First-principles data

Fe2NiTe3 in R-3c; PBEsol; incompressibility 135 GPa
NdP2Rh2 in P4/nmm; r2SCAN; incompressibility 169 GPa
BiO4Y in P2/c; r2SCAN+rVV10; incompressibility 144 GPa
Al2AuBaIn in I4mm; r2SCAN; incompressibility 60 GPa
BaGe3Ni in I4mm; MACE-MPA-0 (machine-learned potential); incompressibility 67 GPa
AuO2Zn in R-3m; r2SCAN; incompressibility 151 GPa
VMo2C2 in R-3m; r2SCAN; incompressibility 293 GPa
ordered HgSe0.8Te0.2 in R3m; SevenNet-0 (machine-learned potential); incompressibility 40 GPa
F6InNb in Fm-3m; PBEsol; incompressibility 16 GPa
diaspore (aluminum oxide hydroxide); PBE0; incompressibility 155 GPa [experimental value: bulk modulus 145.3 GPa (ultrasonics by Haussühl)]
PdS5Ta2 in C2/m; r2SCAN; incompressibility 64 GPa
LaNNi2Si in Cmcm; MACE-MPA-0 (machine-learned potential); incompressibility 111 GPa